Simulation summary

Formula & Symmetry & System & Theory & Remark & Result & experimental value \\
\hline
Y8GaSe4S3 & R-3m, rhombohedral & - & DFT-r2SCAN & - & elastic stiffness constant C11 146 GPa; elastic stiffness constant C12 41.8 GPa; elastic stiffness constant C13 57.3 GPa; elastic stiffness constant C33 130 GPa; elastic stiffness constant C44 68.2 GPa; elastic stiffness constant C14 -23.9 GPa & - \\
Rb5P3O10 & C2/c, monoclinic & - & DFT-r2SCAN & - & average QTAIM charge of Rb 0.89 e; average QTAIM charge of P 3.83 e; average QTAIM charge of O -1.59 e & - \\
cobalt(III) sulfide & R-3c, rhombohedral & - & DFT-r2SCAN & - & ⟨V_Bader⟩(Co) 9.1 Å^3; ⟨V_Bader⟩(S) 17.2 Å^3 & - \\
Ba3Al3P5 & R-3c & holes & DFT-HSE06 & - & Seebeck coefficient S at T = 300 K and doping concentration 1e+18 cm⁻³ 598 μV K⁻¹; Seebeck coefficient S at T = 300 K and doping concentration 1e+19 cm⁻³ 400 μV K⁻¹; Seebeck coefficient S at T = 300 K and doping concentration 1e+20 cm⁻³ 206 μV K⁻¹; Seebeck coefficient S at T = 300 K and doping concentration 1e+21 cm⁻³ 33 μV K⁻¹ & - \\
Cs2SrPb2Se2S2 & C2/m & - & PET-MAD-S 1.6+D3(BJ) (machine-learned potential) & - & minimum optical phonon frequency ω_min at the Γ point (imaginary modes negative) 25.95 cm⁻¹ & - \\
junction between KTaO3 and CaxPb1−xSnO3 (x = 0.5) (substrate: Ca0.5Pb0.5SnO3(001)) & - & - & a dielectric-dependent hybrid+SOC & - & valence band offset ΔE_v (positive if lower in the second layer) -0.719 eV; calculated E_g(first layer) 3.73 eV; calculated E_g(second layer) 3.34 eV & - \\
D023 MnPd3 & I4/mmm, tetragonal & (114) surface, terminated by MnPd3 over MnPd3 & DFT-r2SCAN & - & displacement of surface manganese atoms away from the middle of the slab -0.07 Å; displacement of surface palladium atoms away from the middle of the slab -0.01 Å & - \\
Rh3Hf on an amorphous Al2O3 substrate & - & - & r2SCAN with HSE06 band edges & a learned potential made the glass; doubtful & hole injection barrier 4.013 eV & - \\
fcc cobalt & - & -3% uniaxial strain along [001] & PET-OMat-S (machine-learned potential) & - & atomic volume 10.8 Å^3/atom & unstrained Co (Fm-3m): volume = 11.17 Å³/atom (diffraction) \\
InSe2 & P1, triclinic & - & DFT-r2SCAN & - & atomic volume 29.3 Å^3/atom & - \\
BiSnF5 & C2/c, monoclinic & - & r2SCAN shifted to the HSE06 gap+SOC & - & RI at 589 nm (along b) 1.79; index of refraction at 589 nm along a principal axis tilted 20° from a 1.83; n at 589 nm along the indicatrix axis 39° from the crystallographic c axis 1.87 & - \\
Mg2IrAg & P4/mmm, tetragonal & - & DFT-r2SCAN & - & bare intraband plasma frequency ħω_p 6.24 eV; smallest principal value of unscreened ħω_p 3.68 eV; lowest plasmon excitation energy 13.90 eV; LSPR quality factor −ε′/ε″ (λ = 633 nm) 0.41; solar absorptance of an opaque sample 34 %; luminous transmittance T_lum for a 10 nm thin film 31 % & - \\
SrHg2In2 & I4/mmm, tetragonal & - & DFT-r2SCAN & - & minimum over directions of the r2SCAN phonon-limited resistivity ρ at 300 K 18.44 micro-ohm cm & - \\
HfRuCoAl & F-43m, cubic & - & DFT-r2SCAN & - & E_form -0.69 eV per atom & - \\
lithium hexathiohypodiphosphate & P-3m1, trigonal & sulfur monovacancy (V_S), site 6i at 0.44 0.56 0.75 & DD-RSH-CAM & - & double donor level (+/2+) above E_v 0.63 eV; double donor level (+/2+) below E_c 3.79 eV; donor level (0/+) above E_v 0.97 eV; donor level (0/+) below E_c 3.45 eV & - \\
diopside-type CaMgGe2O6 & - & fluorine on the oxygen site (F_O), site 8f at 0.14 0.26 0.66, in the growth that favours it most & r2SCAN with HSE06 band edges & - & ΔH_f (E_F = E_VBM + E_g/2) 0.28 eV & - \\
antiperovskite K3OI & - & potassium monovacancy (V_K) & r2SCAN+rVV10 with HSE06 band edges & further charges may be stable & zero-phonon line for electron capture in charge state 0 1.35 eV; E_rel (e⁻ capture at q = 0) 0.56 eV; average phonon energy for electron capture in charge state 0 29 meV; lower-bound estimate of the Huang–Rhys parameter S for electron trapping in charge state 0 19.5; classical electron capture barrier ΔE_b (initial charge 0) 0.28 eV; emission peak energy for radiative electron capture in charge state 0 0.79 eV & - \\
PaCl5 & C2/c & - & r2SCAN+rVV10 & - & protactinium electric field gradient (V_zz) 21.9 ×10²¹ V/m²; EFG asymmetry (Pa) 0.51 & - \\
LiInSiF6 & P312, trigonal & - & r2SCAN shifted to the HSE06 gap & - & n_o(589 nm) 1.60; refractive index for 589 nm light polarised parallel to the c-axis 1.55 & - \\
WAlS4 & Cmmm, orthorhombic & +1.8% shear strain between [100] and [001] & DFT-r2SCAN & - & minimum optical phonon frequency ω_min at the Γ point (imaginary modes negative) -157.9 cm⁻¹ & - \\
YHfNi2As2 & P6_3/mmc, hexagonal & - & DFT-r2SCAN & - & average QTAIM charge of Y 1.74 e; average QTAIM charge of Hf 1.77 e; average QTAIM charge of Ni -0.59 e; average QTAIM charge of As -1.16 e & - \\
Mn6Co5Ni & Immm & - & DFT-r2SCAN & - & Mn 3d orbital occupancy per atom 5.8; mean energy of the filled manganese 3d states measured from the Fermi level -2.13 eV; Co 3d orbital occupancy per atom 7.9; mean energy of the filled cobalt 3d states measured from the Fermi level -1.80 eV; Ni 3d orbital occupancy per atom 8.7; mean energy of the filled nickel 3d states measured from the Fermi level -2.39 eV & - \\
C14H18Br2N2 & P1, triclinic & - & DFT-HSE06 & - & calculated direct gap E_g^dir 3.29 eV; calculated band gap with SOC 3.12 eV; calculated minimum direct band gap with spin-orbit coupling 3.20 eV & - \\
C4H21NO6 & P21/m & - & r2SCAN+rVV10 & - & elastic stiffness constant C46 0.0 GPa & - \\
C18H18N2 & P-1, triclinic & - & r2SCAN+rVV10 & - & bulk/shear modulus ratio 2.61; longitudinal sound velocity 3.83 km/s; shear-wave speed c_s 1.93 km/s; average sound velocity 2.16 km/s; Debye temperature θ_D 309 K; minimum lattice contribution to the thermal conductivity 0.99 W/(m K) & - \\
U2In3Sn3 & Pmmm, orthorhombic & - & DFT-r2SCAN & - & U 6d orbital occupancy per atom 2.9; mean energy of the filled uranium 6d states measured from the Fermi level -2.97 eV; U 5f orbital occupancy per atom 3.0; mean energy of the filled uranium 5f states measured from the Fermi level -0.91 eV; In 5s orbital occupancy per atom 1.1; mean energy of the filled indium 5s states measured from the Fermi level -5.42 eV & - \\
Ba2AuHfTe5 & Cmc2_1, orthorhombic & - & r2SCAN+rVV10 & - & Au–Te nearest-neighbor distance 2.62 Å; Hf–Te nearest-neighbor distance 2.83 Å; Ba–Te nearest-neighbor distance 3.42 Å & - \\
Ni(001) on baddeleyite-structured HfO2(−111) & - & - & r2SCAN+rVV10 & - & interface distance d_int 1.38 Å & - \\
AgZnGa3 & Cmcm, orthorhombic & - & DFT-r2SCAN & - & N_4d(E_F) of Ag in states/(eV·Ag atom) 0.056; N_3d(E_F) of Zn in states/(eV·Zn atom) 0.011; N_4s(E_F) of Ga in states/(eV·Ga atom) 0.10; N_4p(E_F) of Ga in states/(eV·Ga atom) 0.23 & - \\
Cs2SnSe3 & C2/m, monoclinic & (11-1) surface & r2SCAN+rVV10 & - & E_vac − E_VBM 4.64 eV & - \\
2-MnP4 & P-1 & +1% biaxial strain in the (010) plane & mTASK & - & calculated bandgap 0.88 eV & unstrained MnP4 (monoclinic 8-layer (8L), C2/c): band gap = 0.28 eV (single crystal, thermal gap, twice the resistivity activation energy, resistivity vs temperature) \\
PdH2S4O14 & P2_1/c, monoclinic & - & r2SCAN+rVV10 & - & mean onsite force constant of the palladium atoms 196 N/m; mean onsite force constant of the hydrogen atoms 198 N/m; mean onsite force constant of the sulfur atoms 1229 N/m; mean onsite force constant of the oxygen atoms 409 N/m & - \\